With HSE06, we obtain for orthorhombic K3CuSn2Si2 (Pmmn) a volume of 32 Å³ per atom. With rev-vdW-DF2, we obtain for trigonal W2V2STe7 (P3m1) (+1% equibiaxial strain in (0001)) a volume of 25 Å³ per atom. With r2SCAN, we obtain for rhombohedral CsNa(BF4)2 (R-3) a volume of 15 Å³ per atom. With vdW-DF2, we obtain for cubic Laves phase PrPt2 a volume of 22 Å³ per atom. In the lab, it shows a volume of 19.09 Å³/atom (diffraction).